compound & space group & method & remark & result & measured \\
\hline
Cs2V4O9 & P42/m & HSE06 & - & maximum absolute site-projected moment within V spheres 0.69 μB & - \\
KNaPaF$_6$ (potassium sodium protactinium fluoride) & #147 & HSE06 & - & maximum absolute site-projected moment within Pa spheres 0.81 μB & - \\
Ba$_2$DyUO$_6$ (barium dysprosium uranium oxide) & #87 & HSE06 & 4f moments left out & maximum absolute site-projected moment within U spheres 0.88 μB & - \\
CeU$_4$O$_{10}$ (cerium uranium oxide) & #139 & HSE06 & - & maximum absolute site-projected moment within U spheres 1.71 μB; maximum absolute site-projected moment within Ce spheres 0.56 μB & - \\
CsKMnCl$_4$ (cesium potassium manganese chloride) & #11 & HSE06 & - & maximum absolute site-projected moment within Mn spheres 4.28 μB & - \\
Cu$_2$NiGeO$_4$ & #42 & HSE06 & - & maximum absolute site-projected moment within Ni spheres 1.63 μB & - \\
O3-lithium iron(III) oxide & - & HSE06 & - & maximum absolute site-projected moment within Fe spheres 4.04 μB; maximum absolute site-projected moment within O spheres 0.33 μB & LiFeO2 (tetragonal, I41/amd): ordered moment 4.5 μB (for Fe, 77 K) \\
CsMg$_4$Mn$_6$O$_{15}$ (cesium magnesium manganese oxide) & #229 & HSE06 & - & maximum absolute site-projected moment within Mn spheres 3.09 μB & - \\
Rb2Pa2S5 & Cmce & HSE06 & - & maximum absolute site-projected moment within Pa spheres 0.85 μB & - \\
Bi$_2$MnF$_{12}$ (bismuth manganese fluoride) & #1 & HSE06 & - & maximum absolute site-projected moment within Mn spheres 2.47 μB & - \\
Li$_5$Mn$_6$O$_{12}$ (lithium manganese oxide) & #1 & HSE06 & - & maximum absolute site-projected moment within Mn spheres 3.30 μB & - \\
Cs$_3$BiF$_7$ (cesium bismuth fluoride) & #8 & HSE06 & - & maximum absolute site-projected moment within Bi spheres 0.16 μB; maximum absolute site-projected moment within F spheres 0.11 μB & - \\
C$_{16}$H$_{12}$Br$_2$CuN$_4$ & #2 & HSE06 & - & maximum absolute site-projected moment within Cu spheres 0.72 μB & - \\
LiCrMo$_2$O$_8$ (lithium chromium molybdenum oxide) & #2 & HSE06 & - & maximum absolute site-projected moment within Cr spheres 2.41 μB & ordered moment 2.3 μB (for Cr, low-temperature neutron diffraction) \\
alluaudite-type AgCo$_3$(HPO$_4$)$_2$(PO$_4$) & - & HSE06 & - & maximum absolute site-projected moment within Co spheres 2.68 μB & - \\
Rb2CaCuF6 & P4/mmm & HSE06 & - & maximum absolute site-projected moment within Cu spheres 0.85 μB & - \\
Sr$_4$Fe$_4$O$_{11}$ (strontium iron oxide) & #65 & HSE06 & - & maximum absolute site-projected moment within Fe spheres 3.90 μB; maximum absolute site-projected moment within O spheres 0.13 μB & ordered moment 3.55 μB (for Fe, the largest, as the other Fe site stays paramagnetic) \\
Cu$_2$AsF$_6$ & #15 & HSE06 & - & maximum absolute site-projected moment within Cu spheres 0.44 μB & - \\
Ba$_3$CeV$_2$O$_9$ (barium cerium vanadium oxide) & #5 & HSE06 & - & maximum absolute site-projected moment within V spheres 0.75 μB & - \\
GaTi$_2$Te$_4$ (gallium titanium telluride) & #12 & HSE06 & - & maximum absolute site-projected moment within Ti spheres 0.80 μB & - \\
CaCo3O(PO4)3 & P21/m & HSE06 & - & maximum absolute site-projected moment within Co spheres 3.12 μB; maximum absolute site-projected moment within O spheres 0.19 μB & - \\
Mg14ZnVO16 & P4/mmm & HSE06 & - & maximum absolute site-projected moment within V spheres 2.19 μB & - \\
Li$_4$CrNbO$_6$ (lithium chromium niobium oxide) & #5 & HSE06 & - & maximum absolute site-projected moment within Cr spheres 2.44 μB & - \\
Sr$_6$Co$_5$O$_{15}$ (strontium cobalt oxide) & #5 & HSE06 & - & maximum absolute site-projected moment within Co spheres 1.00 μB & - \\
NiMn(OH)$_2$Cl$_2$ & #156 & HSE06 & - & maximum absolute site-projected moment within Mn spheres 4.21 μB; maximum absolute site-projected moment within Ni spheres 1.71 μB; maximum absolute site-projected moment within Cl spheres 0.11 μB & - \\
Ag$_3$PbCl$_2$F$_6$ & #12 & HSE06 & - & maximum absolute site-projected moment within Ag spheres 0.34 μB; maximum absolute site-projected moment within Cl spheres 0.12 μB & - \\
NaTl$_2$VCl$_6$ (sodium thallium vanadium chloride) & #12 & HSE06 & - & maximum absolute site-projected moment within V spheres 1.75 μB & - \\
LaCrGeO$_5$ & #55 & HSE06 & - & maximum absolute site-projected moment within Cr spheres 2.43 μB & - \\
Cs$_4$OsO$_4$ (cesium osmium oxide) & #87 & HSE06 & - & maximum absolute site-projected moment within Os spheres 0.86 μB; maximum absolute site-projected moment within O spheres 0.13 μB & - \\
RbCuCrCl$_6$ (rubidium copper chromium chloride) & #5 & HSE06 & - & maximum absolute site-projected moment within Cr spheres 2.73 μB; maximum absolute site-projected moment within Cu spheres 0.68 μB & - \\
BaMg2F7 & Cmmm & HSE06 & - & maximum absolute site-projected moment within F spheres 0.71 μB & - \\
Ba4PtSeBr2 & P2/m & HSE06 & - & maximum absolute site-projected moment within Ba spheres 0.11 μB & - \\